First-principles data

Crystal	Space group	Theory	Result	experiment
half-Heusler ScPtSb	F-43m	PBEsol	mean linear thermal expansion coefficient at 300 K 8.590 10⁻⁶/K; mean Grüneisen parameter at 300 K 1.738; heat capacity at constant pressure at 300 K 71.67 J/(mol K); entropy at 298.15 K 103.17 J/(mol K)	-
Mg₂SiGeAs₄	I4̄	PBEsol	mean linear thermal expansion coefficient at 300 K 3.137 10⁻⁶/K; mean Grüneisen parameter at 300 K 0.354; heat capacity at constant pressure at 300 K 181.52 J/(mol K); entropy at 298.15 K 252.32 J/(mol K)	-
rock-salt BaTe	-	PET-OMAD-S (machine-learned potential)	mean linear thermal expansion coefficient at 300 K 17.59 10⁻⁶/K; mean Grüneisen parameter at 300 K 1.634; heat capacity at constant pressure at 300 K 50.54 J/(mol K); entropy at 298.15 K 101.86 J/(mol K)	standard entropy = 99.6 J/(mol K) (298 K)
ZrS₂	Fd3̄m	r2SCAN	mean linear thermal expansion coefficient at 300 K 9.963 10⁻⁶/K; mean Grüneisen parameter at 300 K 0.845; heat capacity at constant pressure at 300 K 68.16 J/(mol K); entropy at 298.15 K 85.08 J/(mol K)	ZrS2 (P-3m1): linear thermal expansion coefficient = 11.7 10⁻⁶/K (300 to 1273 K), heat capacity = 68.8 J/(mol K) (298 K), standard entropy = 18.7 cal/(mol K) (298 K)
VTi₃C₄	Pm3̄m	PET-OMAD-S (machine-learned potential)	mean linear thermal expansion coefficient at 300 K 5.214 10⁻⁶/K; mean Grüneisen parameter at 300 K 1.330; heat capacity at constant pressure at 300 K 139.84 J/(mol K); entropy at 298.15 K 105.84 J/(mol K)	-
rock-salt ScS	Fm-3m	PET-OMAD-S (machine-learned potential)	mean linear thermal expansion coefficient at 300 K 10.50 10⁻⁶/K; mean Grüneisen parameter at 300 K 1.529; heat capacity at constant pressure at 300 K 45.00 J/(mol K); entropy at 298.15 K 49.54 J/(mol K)	-
InS	Pnnm	PET-OMAD-S (machine-learned potential)	mean linear thermal expansion coefficient at 300 K 15.19 10⁻⁶/K; mean Grüneisen parameter at 300 K 0.673; heat capacity at constant pressure at 300 K 47.00 J/(mol K); entropy at 298.15 K 71.32 J/(mol K)	heat capacity = 49.5 J/(mol K), standard entropy = 67 J/(mol K) (298.15 K)
RuOsSe₄	P2₁/c	r2SCAN	mean linear thermal expansion coefficient at 300 K 7.022 10⁻⁶/K; mean Grüneisen parameter at 300 K 1.581; heat capacity at constant pressure at 300 K 139.26 J/(mol K); entropy at 298.15 K 166.20 J/(mol K)	-
ilmenite-type MgGeO₃	-	r2SCAN	mean linear thermal expansion coefficient at 300 K 6.854 10⁻⁶/K; thermal expansion coefficient across the c axis at 300 K 6.114 10⁻⁶/K; thermal expansion coefficient along the c axis at 300 K 8.335 10⁻⁶/K; mean Grüneisen parameter at 300 K 1.296; heat capacity at constant pressure at 300 K 88.05 J/(mol K); entropy at 298.15 K 67.40 J/(mol K)	linear thermal expansion coefficient = 7.77 10⁻⁶/K (333 K, X-ray powder diffraction), linear thermal expansion coefficient = 6.84 10⁻⁶/K (in the basal plane, 315 K, X-ray powder diffraction); MgGeO3 (phase not stated): standard entropy = 70.5 J/(mol K) (298 K)
rock-salt GaN	Fm3̄m	PBEsol	mean linear thermal expansion coefficient at 300 K 13.54 10⁻⁶/K; mean Grüneisen parameter at 300 K 2.645; heat capacity at constant pressure at 300 K 41.64 J/(mol K); entropy at 298.15 K 40.54 J/(mol K)	GaN (P63mc): heat capacity = 35.4 J/(mol K) (single crystal, 298 K, DSC), standard entropy = 36.4 J/(mol K) (at 298 K, by low-temperature heat-capacity calorimetry); GaN (hexagonal, P63mc): linear thermal expansion coefficient = 5.59 10⁻⁶/K
Al	Fm-3m	LDA	mean linear thermal expansion coefficient at 300 K 20.54 10⁻⁶/K; mean Grüneisen parameter at 300 K 2.118; heat capacity at constant pressure at 300 K 23.98 J/(mol K); entropy at 298.15 K 27.14 J/(mol K)	linear thermal expansion coefficient = 24 10⁻⁶/K (350 K), Grüneisen parameter = 2.1 (close-packed), heat capacity = 24.2 J/(mol K) (fcc, 298 K), standard entropy = 28.3 J/(mol K) (298.15 K)
Sc₃YP₄	Pm3̄m	PBEsol	mean linear thermal expansion coefficient at 300 K 9.553 10⁻⁶/K; mean Grüneisen parameter at 300 K 1.472; heat capacity at constant pressure at 300 K 180.08 J/(mol K); entropy at 298.15 K 195.20 J/(mol K)	-
rock-salt SrO	Fm-3m	LDA	mean linear thermal expansion coefficient at 300 K 11.36 10⁻⁶/K; mean Grüneisen parameter at 300 K 1.577; heat capacity at constant pressure at 300 K 45.28 J/(mol K); entropy at 298.15 K 53.04 J/(mol K)	linear thermal expansion coefficient = 13.5 10⁻⁶/K (cubic, 293 to 923 K), Grüneisen parameter = 1.694 (rock salt, 298 K, thermodynamic, from expansion, bulk modulus and heat capacity), heat capacity = 45 J/(mol K) (298 K), standard entropy = 54.9 J/(mol K) (298 K)
Te5Se	P1	PBEsol	mean linear thermal expansion coefficient at 300 K 14.97 10⁻⁶/K; mean Grüneisen parameter at 300 K 1.062; heat capacity at constant pressure at 300 K 148.98 J/(mol K); entropy at 298.15 K 286.14 J/(mol K)	-
AlZr₂B₆	R3̄m	PBEsol	mean linear thermal expansion coefficient at 300 K 6.180 10⁻⁶/K; mean Grüneisen parameter at 300 K 1.514; heat capacity at constant pressure at 300 K 146.70 J/(mol K); entropy at 298.15 K 112.23 J/(mol K)	-
MgSiAsP	I2₁2₁2₁	PET-OMAD-S (machine-learned potential)	mean linear thermal expansion coefficient at 300 K 0.950 10⁻⁶/K; mean Grüneisen parameter at 300 K 0.114; heat capacity at constant pressure at 300 K 86.48 J/(mol K); entropy at 298.15 K 106.28 J/(mol K)	-
AuRhNb₆	Pm3̄	PBEsol	mean linear thermal expansion coefficient at 300 K 6.564 10⁻⁶/K; mean Grüneisen parameter at 300 K 1.739; heat capacity at constant pressure at 300 K 197.52 J/(mol K); entropy at 298.15 K 280.96 J/(mol K)	-
CdS	Cmc2₁	PET-OMAD-S (machine-learned potential)	mean linear thermal expansion coefficient at 300 K 3.204 10⁻⁶/K; mean Grüneisen parameter at 300 K 0.372; heat capacity at constant pressure at 300 K 46.38 J/(mol K); entropy at 298.15 K 73.30 J/(mol K)	CdS (P63mc): Grüneisen parameter = 0.49 (298 K), heat capacity = 47.38 J/(mol K); CdS (hexagonal, P63mc): linear thermal expansion coefficient = 4 10⁻⁶/K (300 K), standard entropy = 68 J/(mol K)
cubic InN	-	PET-OMAD-S (machine-learned potential)	mean linear thermal expansion coefficient at 300 K 4.005 10⁻⁶/K; mean Grüneisen parameter at 300 K 0.750; heat capacity at constant pressure at 300 K 39.36 J/(mol K); entropy at 298.15 K 46.20 J/(mol K)	InN (P63mc): heat capacity = 9.96 cal/(mol K) (298.15 K), standard entropy = 10.4 cal/(mol K) (298.15 K); InN (wurtzite, P63mc): linear thermal expansion coefficient = 3.8 10⁻⁶/K (298 K)
MoP	P6̄m2	r2SCAN	mean linear thermal expansion coefficient at 300 K 5.441 10⁻⁶/K; mean Grüneisen parameter at 300 K 1.503; heat capacity at constant pressure at 300 K 42.96 J/(mol K); entropy at 298.15 K 41.34 J/(mol K)	-
rock-salt ScAs	Fm-3m	r2SCAN	mean linear thermal expansion coefficient at 300 K 10.40 10⁻⁶/K; mean Grüneisen parameter at 300 K 1.521; heat capacity at constant pressure at 300 K 47.04 J/(mol K); entropy at 298.15 K 58.62 J/(mol K)	-
cubic Mg₂Ge	-	r2SCAN	mean linear thermal expansion coefficient at 300 K 14.29 10⁻⁶/K; mean Grüneisen parameter at 300 K 1.359; heat capacity at constant pressure at 300 K 70.20 J/(mol K); entropy at 298.15 K 86.22 J/(mol K)	linear thermal expansion coefficient = 15 10⁻⁶/K (300 K, quoted from Chung et al.), Grüneisen parameter = 1.38 (high-temperature value, thermal expansion), heat capacity = 16.62 cal/(mol K) (298 K), standard entropy = 20.67 cal/(mol K) (298 K)
ScPd	Pm-3m	PET-OMAD-S (machine-learned potential)	mean linear thermal expansion coefficient at 300 K 14.80 10⁻⁶/K; mean Grüneisen parameter at 300 K 2.202; heat capacity at constant pressure at 300 K 49.18 J/(mol K); entropy at 298.15 K 78.70 J/(mol K)	-
B2 AuY	Pm3̄m	PET-OMAD-S (machine-learned potential)	mean linear thermal expansion coefficient at 300 K 14.71 10⁻⁶/K; mean Grüneisen parameter at 300 K 2.157; heat capacity at constant pressure at 300 K 50.38 J/(mol K); entropy at 298.15 K 100.48 J/(mol K)	-